| formula | space group | system | method | remark | result | observed |
|---|---|---|---|---|---|---|
| O4SbTl3 | P63 | - | DFT (r2SCAN) | - | volume 24.4 Å³/atom | - |
| AuPt | P4/mmm | - | DFT-PBEsol | - | shear modulus (Hill average) 41.31 GPa; Young's modulus (Hill average) 116.9 GPa; highest zone-centre vibration of the computed cell 175.9 cm⁻¹; energy of mixing from Pt and Au in the Fm-3m structure 83.70 meV/atom; Poisson's ratio (Hill average) 0.414; longitudinal speed of sound in a polycrystal 3.722 km/s | - |
| AsMnPd | P-62m | double counting: fixed, kelvin: 600 | PBEsol+DMFT at 600 K with a fixed double counting | - | magnetic ions' share of the states at the poorer edge of the gap by DMFT, taken as 0 if there is no gap or a wide band sets it 0.0 %; mean lasting moment of the Mn atoms by DMFT 3.7 μB | - |
| Be2CoSc2 | Immm | - | DFT (r2SCAN) | - | energy of formation -0.18 eV/atom | - |
| ScGaN2 | P3m1 | -2% biaxial strain in the (0001) plane | DFT-PBE | - | mean electron mass 0.23 m_e | - |
| caesium hexafluorobismuthate | R-3 | - | DFT (r2SCAN) | - | volume 18.8 Å³/atom | volume 18.78 Å³/atom (diffraction) |
| InAlN2 | P3m1 | - | PET-OMAD-S (machine-learned potential) | - | bulk modulus 159 GPa | - |
| BaCrO6Te | C2 | - | r2SCAN+U | - | volume 14.8 Å³/atom | - |
| Ge2Si2TaTi | F222 | - | PET-MAD-S 1.6 (machine-learned potential) | - | lowest optical phonon at the zone centre (negative if imaginary) 120.7 cm⁻¹ | - |
| TlBiO2 | R-3m | - | DFT (r2SCAN) | - | energy of formation -0.90 eV/atom | - |
| BiLa6Pb | Fm-3m | - | DFT (r2SCAN) | - | volume 32.8 Å³/atom | - |
| tungsten(IV) sulfide | P63/mmc | (0001) biaxial strain, ε∥ = +3%, ε⊥ = 0 | PW91 | - | calculated band gap 0.68 eV | unstrained WS2 (2H, P63/mmc): band gap 1.4 eV (bulk, indirect) |
| Janus SSeSn | - | biaxial ε∥ = +2%, (0001) plane | PBE+D3(BJ) | - | elastic constant C33 28.99 GPa; elastic constant C44 12.35 GPa; energy relative to the unstrained cell 6.946 meV/atom; mean in-plane stress, positive in tension 2.349 GPa; Poisson's ratio (Hill average) 0.244 | - |
| CsF4V | P4/mmm | - | a study of an altermagnet's splitting in HSE06 (with r2SCAN+U's k-mesh correction) | - | mean altermagnetic splitting in HSE06 0.002 eV | - |
| manganese selenophosphate | R-3 | 2D form, 1-layer | rev-vdW-DF2 | not the ground state | cleavage energy 0.30 J/m2 | - |
| AsGa2N | P-4m2 | - | DFT-PBEsol | - | density 5.779 g/cm³; mean distance to the nearest neighbour 2.134 Å; lattice constant a 3.594 Å; lattice constant c 5.081 Å; mean distance from the Ga site to its 2 nearest neighbours 2.056 Å | - |
| Mg3InC | Pm-3m | - | DFT (r2SCAN) | - | lowest optical phonon at the zone centre (negative if imaginary) 135.1 cm⁻¹; electron-phonon coupling constant λ 0.339; electrons' mean free path at 300 K 13.36 nm | - |
| GeS2Sr | P21/m | compare: mixture | DFT-PBEsol | - | band gap in PBEsol 0.44 eV | - |
| cubic aluminum monophosphide | - | under 6 GPa | WC | - | mean electron mass 0.30 m_e | - |
| Cr2MgO6V | R3 | - | DFT-PBE | - | largest atomic moment 2.23 μB; magnetisation 0.12 T; size of the spin polarisation at Fermi level 100 %; lead of parallel spins over the best other order -19.2 meV per magnetic atom | - |
| H2NaPd2 | P-3m1 | - | DFT-PBEsol | - | energy of formation -0.22 eV/atom | - |
| BCoTa | Pnma | - | DFT-PBE | - | density 12.69 g/cm³; energy above competing phases 6 meV/atom; cohesive energy 7.09 eV/atom; states at Fermi level 0.79 per eV per atom | - |
| dirubidium telluride | Fm-3m | at the lattice parameters of Rb2Se | rSCAN | - | calculated smallest direct gap 2.925 eV | - |
| MnO6RhSr2 | Cmc21 | - | DFT (r2SCAN) | - | density 5.82 g/cm³; energy above competing phases 29 meV/atom; cohesive energy 5.14 eV/atom | - |